{"formula": "cubic ordered CdTe₀.₂₅Se₀.₇₅", "sg": "P4̄3m, #215", "xc": "DFT-PBEsol", "average linear CTE at room temperature [10⁻⁶/K]": 4.458, "Grüneisen γ(300 K)": 0.487, "isobaric heat capacity C_p at room temperature [J/(mol K)]": 48.38, "entropy S at T = 298.15 K [J/(mol K)]": 88.54}
{"formula": "Zn2TeSe", "sg": "P-4m2", "xc": "DFT-PBEsol", "average linear CTE at room temperature [10⁻⁶/K]": 7.859, "Grüneisen γ(300 K)": 0.853, "isobaric heat capacity C_p at room temperature [J/(mol K)]": 96.08, "entropy S at T = 298.15 K [J/(mol K)]": 155.04}
{"formula": "B1 rubidium fluoride (RbF)", "xc": "PET-OMAD-S (machine-learned potential)", "average linear CTE at room temperature [10⁻⁶/K]": 37.07, "Grüneisen γ(300 K)": 1.763, "isobaric heat capacity C_p at room temperature [J/(mol K)]": 50.92, "entropy S at T = 298.15 K [J/(mol K)]": 81.20, "measured": "linear thermal expansion coefficient 27 10⁻⁶/K (rock-salt), Grüneisen parameter 1.4 (298 K, thermodynamic Grüneisen parameter), heat capacity 12.6 cal/(mol K) (298 K), standard entropy 75.3 J/(mol K) (rock-salt, 298 K)"}
{"formula": "rock-salt KBr", "sg": "Fm-3m", "xc": "PET-OMAD-S (machine-learned potential)", "average linear CTE at room temperature [10⁻⁶/K]": 42.56, "Grüneisen γ(300 K)": 1.642, "isobaric heat capacity C_p at room temperature [J/(mol K)]": 52.18, "entropy S at T = 298.15 K [J/(mol K)]": 97.74, "measured": "linear thermal expansion coefficient 38.5 10⁻⁶/K (rocksalt), Grüneisen parameter 1.448 (rock salt, single crystal, 300 K), heat capacity 52.31 J/(mol K) (B1, 298.15 K), standard entropy 95.9 J/(mol K) (cubic, 298 K)"}
{"formula": "cubic ordered Mg₀.₇₅Cd₀.₂₅O", "sg": "Pm3̄m, #221", "xc": "DFT-PBEsol", "average linear CTE at room temperature [10⁻⁶/K]": 12.84, "Grüneisen γ(300 K)": 1.866, "isobaric heat capacity C_p at room temperature [J/(mol K)]": 41.76, "entropy S at T = 298.15 K [J/(mol K)]": 39.36}
{"formula": "cubic ordered LiBr₀.₂₅Cl₀.₇₅", "sg": "Pm3̄m, #221", "xc": "DFT-PBEsol", "average linear CTE at room temperature [10⁻⁶/K]": 45.95, "Grüneisen γ(300 K)": 2.054, "isobaric heat capacity C_p at room temperature [J/(mol K)]": 50.22, "entropy S at T = 298.15 K [J/(mol K)]": 62.76}
{"formula": "cubic mercuric fluoride (HgF2)", "xc": "PET-OMAD-S (machine-learned potential)", "average linear CTE at room temperature [10⁻⁶/K]": 23.79, "Grüneisen γ(300 K)": 2.633, "isobaric heat capacity C_p at room temperature [J/(mol K)]": 73.74, "entropy S at T = 298.15 K [J/(mol K)]": 107.91}
{"formula": "θ-Al₂Cu", "xc": "DFT-PBEsol", "average linear CTE at room temperature [10⁻⁶/K]": 14.80, "CTE perpendicular to c at room temperature [10⁻⁶/K]": 12.17, "CTE ∥ c at room temperature [10⁻⁶/K]": 20.04, "Grüneisen γ(300 K)": 1.824, "isobaric heat capacity C_p at room temperature [J/(mol K)]": 70.92, "entropy S at T = 298.15 K [J/(mol K)]": 84.42, "measured": "linear thermal expansion coefficient 16.1 10⁻⁶/K, heat capacity 73.56 J/(mol K) (290 to 373 K, mean over 17-100 C)"}
{"formula": "wurtzite aluminum nitride (AlN)", "xc": "PET-OMAD-S (machine-learned potential)", "average linear CTE at room temperature [10⁻⁶/K]": 3.438, "Grüneisen γ(300 K)": 0.819, "isobaric heat capacity C_p at room temperature [J/(mol K)]": 30.76, "entropy S at T = 298.15 K [J/(mol K)]": 21.12, "measured": "linear thermal expansion coefficient 4.2 10⁻⁶/K (hexagonal), heat capacity 30.4 J/(mol K) (ceramic, 298 K, hot-pressed), standard entropy 20.17 J/(mol K) (298.15 K)"}
{"formula": "tetragonal ordered Cs₀.₅Rb₀.₅I", "sg": "P4/mmm, #123", "xc": "DFT (LDA)", "average linear CTE at room temperature [10⁻⁶/K]": 29.77, "Grüneisen γ(300 K)": 1.459, "isobaric heat capacity C_p at room temperature [J/(mol K)]": 51.46, "entropy S at T = 298.15 K [J/(mol K)]": 118.44}
{"formula": "rock-salt strontium oxide (SrO)", "sg": "Fm3̄m, #225", "xc": "DFT-PBEsol", "average linear CTE at room temperature [10⁻⁶/K]": 12.82, "Grüneisen γ(300 K)": 1.634, "isobaric heat capacity C_p at room temperature [J/(mol K)]": 45.78, "entropy S at T = 298.15 K [J/(mol K)]": 54.90, "measured": "linear thermal expansion coefficient 13.7 10⁻⁶/K, Grüneisen parameter 1.68 (NaCl structure, thermodynamic), heat capacity 45 J/(mol K) (298 K), standard entropy 53.58 J/(mol K) (298.15 K)"}
{"formula": "trigonal Y₃CuAu₂", "sg": "P3̄m1, #164", "xc": "PET-OMAD-S (machine-learned potential)", "average linear CTE at room temperature [10⁻⁶/K]": 13.58, "Grüneisen γ(300 K)": 1.838, "isobaric heat capacity C_p at room temperature [J/(mol K)]": 149.94, "entropy S at T = 298.15 K [J/(mol K)]": 287.58}
{"formula": "cubic ordered ZnTe₀.₇₅Se₀.₂₅", "sg": "P4̄3m, #215", "xc": "DFT-PBEsol", "average linear CTE at room temperature [10⁻⁶/K]": 8.177, "Grüneisen γ(300 K)": 0.874, "isobaric heat capacity C_p at room temperature [J/(mol K)]": 48.22, "entropy S at T = 298.15 K [J/(mol K)]": 79.76, "birefringence n_∥ − n_⊥ relative to the optic axis": 0.000}
{"formula": "B2 rubidium iodide (RbI)", "xc": "DFT-PBEsol", "average linear CTE at room temperature [10⁻⁶/K]": 53.83, "Grüneisen γ(300 K)": 2.238, "isobaric heat capacity C_p at room temperature [J/(mol K)]": 54.94, "entropy S at T = 298.15 K [J/(mol K)]": 117.68, "measured": "RbI (Fm-3m): Grüneisen parameter 1.73 (298.15 K, thermodynamic), heat capacity 53.18 J/(mol K) (298 K); RbI (NaCl structure, Fm-3m): linear thermal expansion coefficient 38.8 10⁻⁶/K (300 K, X-ray); RbI (cubic, Fm-3m): standard entropy 118 J/(mol K) (298 K)"}
{"formula": "Rh", "sg": "Fm-3m", "case": "at 20 GPa", "xc": "DFT (LDA)", "average linear CTE at room temperature [10⁻⁶/K]": 5.246, "Grüneisen γ(300 K)": 2.099, "isobaric heat capacity C_p at room temperature [J/(mol K)]": 23.91, "entropy S at T = 298.15 K [J/(mol K)]": 27.46, "measured": "Rh (Fm-3m) at ambient pressure: Grüneisen parameter 2.32 (298 K, thermal expansion), standard entropy 32 J/(mol K) (298 K); Rh (fcc, Fm-3m) at ambient pressure: linear thermal expansion coefficient 8.28 10⁻⁶/K (293 K), heat capacity 25.5 J/(mol K) (293 K)"}
{"formula": "zirconium nickel tin half-Heusler (ZrNiSn)", "xc": "PET-OMAD-S (machine-learned potential)", "average linear CTE at room temperature [10⁻⁶/K]": 9.203, "Grüneisen γ(300 K)": 1.655, "isobaric heat capacity C_p at room temperature [J/(mol K)]": 71.34, "entropy S at T = 298.15 K [J/(mol K)]": 94.83, "measured": "linear thermal expansion coefficient 11 10⁻⁶/K (323 to 673 K, high-temperature X-ray diffraction)"}
{"formula": "cubic ordered In₀.₇₅Ga₀.₂₅Sb", "sg": "P4̄3m, #215", "xc": "DFT-PBEsol", "average linear CTE at room temperature [10⁻⁶/K]": 5.751, "Grüneisen γ(300 K)": 0.634, "isobaric heat capacity C_p at room temperature [J/(mol K)]": 48.36, "entropy S at T = 298.15 K [J/(mol K)]": 86.20}
{"formula": "cubic ordered CuI₀.₇₅Br₀.₂₅", "sg": "P4̄3m, #215", "xc": "PET-OMAD-S (machine-learned potential)", "average linear CTE at room temperature [10⁻⁶/K]": 15.06, "Grüneisen γ(300 K)": 1.402, "isobaric heat capacity C_p at room temperature [J/(mol K)]": 49.46, "entropy S at T = 298.15 K [J/(mol K)]": 89.04}
{"formula": "cubic ordered Zn₀.₇₅Cd₀.₂₅Se", "sg": "P4̄3m, #215", "xc": "PET-OMAD-S (machine-learned potential)", "average linear CTE at room temperature [10⁻⁶/K]": 6.730, "Grüneisen γ(300 K)": 0.719, "isobaric heat capacity C_p at room temperature [J/(mol K)]": 47.76, "entropy S at T = 298.15 K [J/(mol K)]": 75.72}
{"formula": "rock-salt rubidium bromide (RbBr)", "xc": "DFT-PBEsol", "average linear CTE at room temperature [10⁻⁶/K]": 39.80, "Grüneisen γ(300 K)": 1.635, "isobaric heat capacity C_p at room temperature [J/(mol K)]": 52.28, "entropy S at T = 298.15 K [J/(mol K)]": 108.18, "measured": "linear thermal expansion coefficient 37.43 10⁻⁶/K (NaCl structure, 298 K, X-ray camera), Grüneisen parameter 1.42 (NaCl structure, from thermal data), heat capacity 52.8 J/(mol K) (fcc, 298 K), standard entropy 25.88 cal/(mol K) (298 K)"}
{"formula": "rock-salt sodium bromide (NaBr)", "sg": "Fm3̄m, #225", "xc": "DFT-PBEsol", "average linear CTE at room temperature [10⁻⁶/K]": 39.84, "Grüneisen γ(300 K)": 1.675, "isobaric heat capacity C_p at room temperature [J/(mol K)]": 51.50, "entropy S at T = 298.15 K [J/(mol K)]": 86.34, "measured": "linear thermal expansion coefficient 43 10⁻⁶/K (NaCl type), Grüneisen parameter 1.56 (298.15 K, thermodynamic), heat capacity 51.4 J/(mol K) (298 K), standard entropy 86.82 J/(mol K) (B1, 298 K)"}
{"formula": "L10 AgPd", "xc": "DFT-PBEsol", "average linear CTE at room temperature [10⁻⁶/K]": 12.71, "Grüneisen γ(300 K)": 2.299, "isobaric heat capacity C_p at room temperature [J/(mol K)]": 49.96, "entropy S at T = 298.15 K [J/(mol K)]": 74.98}
{"formula": "rock-salt CaTe", "sg": "Fm-3m", "xc": "PET-OMAD-S (machine-learned potential)", "average linear CTE at room temperature [10⁻⁶/K]": 13.78, "Grüneisen γ(300 K)": 1.314, "isobaric heat capacity C_p at room temperature [J/(mol K)]": 49.00, "entropy S at T = 298.15 K [J/(mol K)]": 80.82, "measured": "standard entropy 80.8 J/(mol K) (298 K)"}
{"formula": "B2 ruthenium monosilicide (RuSi)", "xc": "PET-OMAD-S (machine-learned potential)", "average linear CTE at room temperature [10⁻⁶/K]": 9.693, "Grüneisen γ(300 K)": 2.422, "isobaric heat capacity C_p at room temperature [J/(mol K)]": 45.36, "entropy S at T = 298.15 K [J/(mol K)]": 50.34}
{"formula": "rock-salt BaS", "sg": "Fm-3m", "xc": "DFT-PBEsol", "average linear CTE at room temperature [10⁻⁶/K]": 12.92, "Grüneisen γ(300 K)": 1.439, "isobaric heat capacity C_p at room temperature [J/(mol K)]": 48.88, "entropy S at T = 298.15 K [J/(mol K)]": 79.00, "measured": "linear thermal expansion coefficient 12 10⁻⁶/K (cubic, 298 to 1273 K), heat capacity 49.4 J/(mol K) (298.15 K), standard entropy 78.2 J/(mol K) (cubic, 298 K)"}
{"formula": "rock-salt scandium nitride (ScN)", "xc": "DFT-PBE", "average linear CTE at room temperature [10⁻⁶/K]": 8.431, "Grüneisen γ(300 K)": 1.831, "isobaric heat capacity C_p at room temperature [J/(mol K)]": 38.78, "entropy S at T = 298.15 K [J/(mol K)]": 31.24, "measured": "linear thermal expansion coefficient 8.4 10⁻⁶/K (face-centred cubic, 293 to 1343 K), heat capacity 37.1 J/(mol K) (298.15 K), standard entropy 29.7 J/(mol K) (298.15 K)"}
{"formula": "cubic Sn₃PbTe₄", "sg": "Pm3̄m, #221", "xc": "PET-OMAD-S (machine-learned potential)", "average linear CTE at room temperature [10⁻⁶/K]": 21.75, "Grüneisen γ(300 K)": 2.118, "isobaric heat capacity C_p at room temperature [J/(mol K)]": 205.28, "entropy S at T = 298.15 K [J/(mol K)]": 414.80}
{"formula": "B1 rubidium chloride (RbCl)", "xc": "DFT-PBEsol", "average linear CTE at room temperature [10⁻⁶/K]": 37.92, "Grüneisen γ(300 K)": 1.630, "isobaric heat capacity C_p at room temperature [J/(mol K)]": 51.72, "entropy S at T = 298.15 K [J/(mol K)]": 95.28, "measured": "linear thermal expansion coefficient 36 10⁻⁶/K (293 K), Grüneisen parameter 1.57 (NaCl structure, 298 K, thermal expansion data), heat capacity 51.2 J/(mol K) (298 K), standard entropy 96 J/(mol K) (cubic, 298 K)"}
{"formula": "rock-salt ScSb", "sg": "Fm-3m", "xc": "DFT-PBEsol", "average linear CTE at room temperature [10⁻⁶/K]": 11.02, "Grüneisen γ(300 K)": 1.475, "isobaric heat capacity C_p at room temperature [J/(mol K)]": 48.38, "entropy S at T = 298.15 K [J/(mol K)]": 71.26}
{"formula": "tetragonal ordered Zn₀.₅Hg₀.₅S", "sg": "P4̄m2, #115", "xc": "DFT-PBEsol", "average linear CTE at room temperature [10⁻⁶/K]": 5.472, "Grüneisen γ(300 K)": 0.656, "isobaric heat capacity C_p at room temperature [J/(mol K)]": 46.18, "entropy S at T = 298.15 K [J/(mol K)]": 72.62}
{"formula": "NaCl-type strontium sulfide (SrS)", "xc": "PET-OMAD-S (machine-learned potential)", "average linear CTE at room temperature [10⁻⁶/K]": 14.33, "Grüneisen γ(300 K)": 1.501, "isobaric heat capacity C_p at room temperature [J/(mol K)]": 48.26, "entropy S at T = 298.15 K [J/(mol K)]": 68.86, "measured": "linear thermal expansion coefficient 14 10⁻⁶/K (rock salt, 298 K), heat capacity 48.7 J/(mol K) (298 K), standard entropy 16.3 cal/(mol K) (298.15 K, low-temperature calorimetry)"}
{"formula": "tetragonal ordered SrTe₀.₅Se₀.₅", "sg": "P4/mmm, #123", "xc": "DFT-PBE", "average linear CTE at room temperature [10⁻⁶/K]": 17.67, "Grüneisen γ(300 K)": 1.630, "isobaric heat capacity C_p at room temperature [J/(mol K)]": 50.14, "entropy S at T = 298.15 K [J/(mol K)]": 90.54}